Computed values

When a neutral Ru vacancy in Ru2Si (space group Pnma) (site 4c at 0.17 0.25 0.57, Ru-rich) is calculated with DFT-r2SCAN, the formation energy of the unrelaxed defect is 1.94 eV and the total magnetic moment change ΔM is 0.0 Bohr magnetons.

When DyCuOSe (space group P4/nmm, no. 129) is calculated with DFT-r2SCAN, the vibrational free energy at 50 K is 37 meV/atom, the vibrational free energy at 100 K is 32 meV/atom, the vibrational free energy at 200 K is 12 meV/atom, the vibrational free energy at 298 K is -18 meV/atom, the vibrational free energy at 600 K is -152 meV/atom and the vibrational free energy at 1000 K is -388 meV/atom.

We ran r²SCAN+rVV10 on Sr$_{2}$Au$_{5}$Sb$_{3}$ (space group Ibam, no. 72) and found that its volume per atom is 24 Å³ per atom.

We ran DFT-HSE06 on a Zn atom occupying a Ge site in melt-quenched amorphous germanium-oxygen (33.3 at.% Ge and 66.7 at.% O) (mean value for the sites sampled) (remark: this method failed its lab check; a learned potential made the glass) and found that its (0/-1) CTL above the VBM is 3.14 eV, its (0/-1) CTL below the CBM is 2.08 eV, its (-1/-2) CTL above the VBM is 2.86 eV, its (-1/-2) CTL below the CBM is 2.36 eV, its (0/-2) CTL above the VBM is 3.00 eV and its (0/-2) CTL below the CBM is 2.22 eV.

When CoNi$_{3}$ (space group I4/mmm, no. 139) is calculated with DFT (LDA), the electronic density of states near the Fermi level (within about 0.2 eV) is 1.228 states/eV per atom, the mean Fermi speed is 2.646 10⁵ m/s, the spin polarisation near the Fermi level is -72.46 %, the modulus of rigidity (Hill average) is 126.7 GPa, the Hill-averaged Young's modulus is 326.8 GPa and the C$_{11}$ is 361.7 GPa.

We ran LAK on B2NP (space group P-4m2) and found that its volume per atom is 9 Å³ per atom.

We ran DFT-r2SCAN on Hf2ZrN2 (space group R-3m) and found that its S$_{11}$ + S$_{12}$ at 0 K is 2.30 1/TPa, its compliance coefficient S13 (0 K) is -0.71 1/TPa and its compliance coefficient S33 (0 K) is 2.95 1/TPa.

We ran r²SCAN+rVV10 on C$_{8}$H$_{10}$Br$_{2}$CdN$_{6}$O$_{2}$ (space group P$\bar{1}$, no. 2) and found that its volume per atom is 11 Å³ per atom.

We ran DFT-PBEsol on LaAuInGa$_{2}$ (space group Imm2, no. 44) and found that its volume per atom is 22 Å³ per atom.

When Bi2Se2S (space group R-3m) is calculated with r²SCAN+rVV10, the shear modulus is 20.9 GPa, the E is 52.1 GPa, the Poisson's coefficient ν is 0.25, the volumetric mass density is 7.20 g/cm^3, the K is 30.6 GPa and the A^U is 1.7.

When Ga4Al5 (space group Cmmm) is calculated with DFT-r2SCAN, the 44 component of the elastic stiffness tensor in Voigt notation is 11.1 GPa, the 55 component of the elastic stiffness tensor in Voigt notation is 20.9 GPa and the 66 component of the elastic stiffness tensor in Voigt notation is 25.9 GPa.

We ran DFT-r2SCAN on Mg3In2Ga4 (space group C2/c) and found that its NN Ga–Ga separation is 2.71 Å, its first-neighbor distance r(Mg–Ga) is 2.85 Å and its first-neighbor distance r(In–Ga) is 3.04 Å.

When a Br atom occupying an I lattice site in Na$_{2}$ScO$_{6}$I (space group R$\bar{3}$, no. 148) (substitution level 1/4) is calculated with DFT-r2SCAN (remark: doubtful), the ΔE$_{sub}$ is 5.1 eV.

We ran DFT-r2SCAN on AgInGaSn (space group Pmm2, no. 25) and found that its 4d orbital population per Ag atom (occupied states) is 9.7, its barycentre of the filled part of the Ag 4d band referenced to the Fermi energy is -5.37 eV, its 5s orbital population per In atom (occupied states) is 1.3, its barycentre of the filled part of the In 5s band referenced to the Fermi energy is -5.32 eV, its 5p orbital population per In atom (occupied states) is 2.0 and its barycentre of the filled part of the In 5p band referenced to the Fermi energy is -3.63 eV.

When Cu$_{2}$Ge$_{2}$O$_{5}$ (space group P2/m, no. 10) is calculated with DFT-r2SCAN, the volume per atom is 10 Å³ per atom.

When YInO3/Ba0.5Pb0.5SnO3 on Ba0.5Pb0.5SnO3(001) is calculated with a dielectric-dependent hybrid + SOC, the valence band offset (YInO$_{3}$ relative to Ba$_{0.5}$Pb$_{0.5}$SnO$_{3}$) is 0.067 eV, the theoretical E$_{g}$(YInO$_{3}$) is 4.641 eV and the theoretical E$_{g}$(Ba$_{0.5}$Pb$_{0.5}$SnO$_{3}$) is 3.025 eV.

When a K atom occupying a Ba lattice site in Ba$_{2}$Sn (space group Pnma, no. 62) (4c site at fractional coordinates (0.02, 0.25, 0.18), growth optimized for forming this defect) is calculated with r²SCAN with HSE06 band edges, the formation energy in the 0 charge state with the Fermi level at the valence band maximum is 0.45 eV and the formation energy in the -1 charge state with the Fermi level at the valence band maximum is 0.46 eV.

When In$_{3}$PS$_{3}$ (space group Pmn2$_{1}$, no. 31) (300 K) is calculated with r²SCAN+rVV10, the frequency ω at which the normalized cumulative κ$_{L}$ reaches 50% is 43 cm⁻¹ and the frequency ω at which the normalized cumulative κ$_{L}$ reaches 90% is 89 cm⁻¹.

When interstitial Pt in magnesium oxide (MgO) is calculated with r²SCAN with HSE06 band edges (remark: further charges may be stable), the zero-phonon line for electron capture in charge state +1 is 3.76 eV, the reorganization energy for electron capture by the q = +1 defect is 1.42 eV, the mean phonon energy ħω for electron capture at q = +1 is 65 meV, the lower limit of the Huang-Rhys parameter for electron capture at q = +1 is 21.9, the classical barrier for electron capture by multiphonon emission at a center of charge +1 is 0.96 eV and the luminescence band maximum for radiative capture of an electron by the defect with charge +1 is 2.33 eV.

When RbPb$_{2}$BiCl$_{8}$ (space group P2/m, no. 10) is calculated with r²SCAN+rVV10, the formation energy per atom is -1.5 eV per atom.

We ran r²SCAN+rVV10 shifted to the HSE06 gap on CePrBr5 (space group P21/m) (remark: 4f levels left out) and found that its theoretical absorption onset relative to the band gap is 0.56 eV, its direct absorption onset at α = 10 μm⁻¹ is 1.39 eV, its optical absorption coefficient for vertical transitions at a wavelength of 589 nm is 17 per μm and its ideal solar cell efficiency η (thickness L = 0.5 μm, direct absorption) is 14.9 %.

We ran PET-OMat-S (machine-learned potential) on Co$_{5}$PdAl$_{6}$ (space group Cmmm, no. 65) (under uniaxial strain of +0.5% in the [010] direction) and found that its volume per atom is 12 Å³ per atom.

We ran r²SCAN+rVV10 on selenium dioxide (SeO$_{2}$) (space group Cc, no. 9) and found that its volume per atom is 15 Å³ per atom. In experiments on SeO2 (P42/mbc), the volume is 14.65 Å³/atom (173 K, diffraction).

We ran DFT-HSE06 on Mg2Cd4Se2S3Te (space group Cm) (+5.4% shear strain between [100] and [010]) and found that its mean distance to the closest neighbouring atom is 2.546 Å, its minimum first-shell distance around Se is 2.584 Å and its maximum distance from Se to its first-shell neighbors is 2.680 Å.